Simulation summary

DFT-HSE06 gives 1T-ZrSe2 [P-3m1] a calculated direct band gap of 1.80 eV, a calculated band gap with SOC of 0.81 eV and a calculated spin-orbit-corrected direct band-gap energy of 1.63 eV. When it is measured, the smallest direct gap is 1.61 eV and the band gap is 1.18 eV.

DFT-r2SCAN predicts that Y3RhIn3Sn2 [P-62m] has an electron occupation of the 4d subshell per yttrium atom of 2.1, a DOS-weighted average of E − E_F over occupied Y 4d states of -2.44 eV, an electron occupation of the 4d subshell per rhodium atom of 8.4, a DOS-weighted average of E − E_F over occupied Rh 4d states of -2.67 eV, an electron occupation of the 5s subshell per indium atom of 1.0 and a DOS-weighted average of E − E_F over occupied In 5s states of -6.46 eV.

r2SCAN+rVV10 gives At4Cl [P1] a mean atomic volume of 49.0 Å3/atom.

DFT-PBEsol gives ordered TiGa0.75Al0.25 [Pmm2] a DOS within ~0.2 eV of E_F of 0.748 states/eV per atom, a modulus of rigidity (Hill average) of 64.01 GPa, a polycrystalline Young's modulus (Hill) of 164.2 GPa, a polycrystalline Poisson's ratio ν (Hill average) of 0.282, a polycrystalline longitudinal elastic wave velocity v_l of 6.109 km s⁻¹ and a transverse sound velocity v_t of the polycrystalline aggregate of 3.365 km s⁻¹.

r2SCAN+U gives MnSO4 [Cmcm] a mean atomic volume of 12.1 Å3/atom. Experiment gives it a volume of 12.09 Å³/atom (diffraction).

DFT-r2SCAN gives SrAuAl3 [I4mm] a ρλ along the worst axis of 16.0 ×10⁻¹⁶ Ω m².

DFT-r2SCAN gives Hf2RuPdBi2 [I-42d] a hole effective mass m_h* harmonically averaged over directions of 0.247 m_0.

DFT-r2SCAN gives Sr3Tl5 [Cmcm] an elastic stiffness constant C11 of 52.5 GPa, an elastic stiffness constant C12 of 22.2 GPa, an elastic stiffness constant C13 of 23.7 GPa, an elastic stiffness constant C22 of 42.6 GPa, an elastic stiffness constant C23 of 22.1 GPa and an elastic stiffness constant C33 of 44.3 GPa.

DFT-r2SCAN predicts that K6NaCaSc(CN2)6 [P2/m] has a mean atomic volume of 15.4 Å3/atom.

r2SCAN+rVV10 gives P-4m2 InGaP2(100) [zincblende (110)] on Pm-3m CsAu(100) a work of separation W_sep of 1.03 J/m2, a shortest interatomic distance across the interface of 2.51 Å and a potential step due to the interface dipole of 0.77 eV.

r2SCAN+U and HSE06 predicts that BaBi3Fe3TiO12 [R3] has an ω_LO,max of 772 cm⁻¹.

DFT-r2SCAN gives Ba3Pd4Zn2In2 [P-3m1] an unscreened Drude ħω_p of 3.71 eV, a smallest principal Drude plasma energy ħω_p of 2.89 eV, a lowest bulk plasmon energy of 6.40 eV, a plasmonic figure of merit −ε′/ε″ at 633 nm of 0.51, a solar absorptance α_s (opaque) of 39 % and a visible light transmittance of a 10 nm film of 34 %.

r2SCAN with HSE06 band edges gives Ti vacancy in pre-perovskite PbTiO3 [I4/m] (in the growth that favours it most) a formation energy (E_F = E_g/2) of 2.69 eV.

DFT-r2SCAN predicts that ScAuZn [Immm] has a Sc 3d PDOS at E_F (states/eV/Sc atom) of 0.70, an Au 5d PDOS at E_F (states/eV/Au atom) of 0.052 and a Zn 3d PDOS at E_F (states/eV/Zn atom) of 0.007.

r2SCAN+rVV10 shifted to the HSE06 gap predicts that K2UTiSe4 [P2/m] has a static refractive index n(0) of 2.85, a high-frequency dielectric constant of 8.11, an index of refraction n for 589 nm light of 1.60, an optical birefringence (λ → ∞) of 0.891, a birefringence at 589 nm of 1.458 and a direct absorption edge (α = 1 μm⁻¹) of 1.19 eV.

r2SCAN+rVV10 predicts that KAgYBr5 [C2/c] has a formation enthalpy of -1.64 eV atom⁻¹.

DFT-r2SCAN gives ZrPd4Sn [Cmmm] a formation enthalpy of -0.67 eV atom⁻¹.

DFT-PBEsol predicts that Cd replacing Mg (3-fold site) in Ca3Mg7Zn4 [C2/m] (1 in 21) has a DOS within ~0.4 eV of E_F of 0.554 states/eV per atom.

DFT-r2SCAN predicts that HfCu2Zn4 [I4/mmm] has a DOS at the Fermi level (SOC included) of 0.44 per eV per atom and a binding energy per atom relative to free atoms (SOC included) of 2.93 eV atom⁻¹.

DFT-r2SCAN predicts that Nb2Ru3Al [Cmmm] has an unscreened Drude ħω_p of 3.78 eV, a smallest principal Drude plasma energy ħω_p of 2.12 eV, a lowest bulk plasmon energy of 16.00 eV, a solar absorptance α_s (opaque) of 44 %, a visible light transmittance of a 10 nm film of 13 % and a hyperbolic window width of 0.00 eV.

r2SCAN+U gives ZnMnWO6 [P42nm] a single-axis rms displacement u_rms (Zn, 0 K) of 0.042 Å, a single-axis rms displacement u_rms (Mn, 0 K) of 0.034 Å, a single-axis rms displacement u_rms (W, 0 K) of 0.026 Å and a single-axis rms displacement u_rms (O, 0 K) of 0.053 Å.

DFT-r2SCAN gives ScPtAl4Ge2 [R-3m] a Sc 3d PDOS at E_F (states/eV/Sc atom) of 0.43, a Pt 5d PDOS at E_F (states/eV/Pt atom) of 0.082, an Al 3p PDOS at E_F (states/eV/Al atom) of 0.15, a Ge 4s PDOS at E_F (states/eV/Ge atom) of 0.010 and a Ge 4p PDOS at E_F (states/eV/Ge atom) of 0.13.

DFT-HSE06 gives Ca2V3O8 [C2/m] (+0.75% biaxial strain in the (001) plane) a maximum atom-resolved spin moment of 0.851 μ_B, a strain-induced change in total energy of 0.756 meV per atom and an avg. in-plane stress (+ = tension) of 1.308 GPa.

DFT-r2SCAN gives La8Cu2Ag [C2/m] a mean atomic volume of 30.7 Å3/atom.

r2SCAN shifted to the HSE06 gap gives silver pyrosilicate [C2/m] a refractive index n along [010] at λ = 589 nm of 2.20, a 589 nm refractive index along an indicatrix axis inclined at 22° to a of 2.23 and a RI at 589 nm (38° from the c axis) of 2.28.

DFT-r2SCAN gives a neutral Sn-on-Ge antisite (site 3 of 12) in SnGe12Si3 [P3m1] (64-atom cell, from the pure elements) a formation energy of 0.29 eV.

r2SCAN + spin-orbit coupling gives Na2CuAsS4 [I-4] a spin-splitting energy ΔE (VB) of 0.00 meV and a CB spin splitting of 0.00 meV.

DFT-r2SCAN gives InSn [P4/mmm] (-2% uniaxial strain along [100]) (remark: doubtful: the k-mesh, or the interpolation on it, may be too coarse) a lowest zone-center optical phonon frequency (negative if imaginary) of -31.13 cm⁻¹.

r2SCAN+U predicts that Cs8Fe8SnSi15O48 [P1] has a K_0 of 40 GPa.

DFT-r2SCAN predicts that wurtz-stannite Li2CdSnS4 (at 300 K) has a median speed of heat-carrying phonons along the highest-κ direction of 1.6 km s⁻¹ and a median lifetime of the phonons responsible for heat conduction along the easiest heat-flow direction of 34 ps.

optB88-vdW predicts that Ca3Zn5Ru2O12 [R32] (remark: doubtful: it includes the strain energy of another functional's geometry) has a mixing energy relative to Ca4RuO6 and Zn4RuO6 in the R-3c structure of -8.557 meV per atom.

DFT-r2SCAN predicts that SrTiPd6 [P4/mmm] has a mean atomic volume of 16.6 Å3/atom.